Computed values

According to r²SCAN+rVV10, La12Co5Ir [C2/m] has a V/N of 30.3 Å^3/atom.

According to r2SCAN, PbGeAs2 [I-42d] has a V/N of 26.6 Å^3/atom.

At the r2SCAN level, Mg2AuGa [P21/m] shows a V/N of 18.6 Å^3/atom.

According to r2SCAN, CrMnB [C2/m] has a V/N of 9.5 Å^3/atom.

According to r²SCAN+rVV10, YbMg2Bi2 [P-3m1] has a V/N of 29.2 Å^3/atom. In the lab, it shows a volume of 29.57 Å³/atom (173 K, diffraction).

According to r2SCAN, CdNi2AuN [P4/mmm] has a V/N of 13.2 Å^3/atom.

At the r2SCAN level, a chemically disordered alloy of LaY0.625In0.375O3 [Pnma] shows a V/N of 14.8 Å^3/atom.

At the r²SCAN+rVV10 level, C8H5BrO4 [P-1] shows a V/N of 10.6 Å^3/atom. Experiment gives it a volume of 11.15 Å³/atom (150 K, diffraction).

At the r²SCAN+rVV10 level, TlPaO3 [Pm-3m] shows a V/N of 16.6 Å^3/atom.

At the r2SCAN level, La2IrCu3 [R-3m] shows a V/N of 18.2 Å^3/atom.

According to r2SCAN, a random alloy of Al0.75Sc0.25F3 [R-3c] has a V/N of 11.6 Å^3/atom.

At the HSE06 level, Zn4SnTe4Se [Cm] shows a V/N of 30.2 Å^3/atom.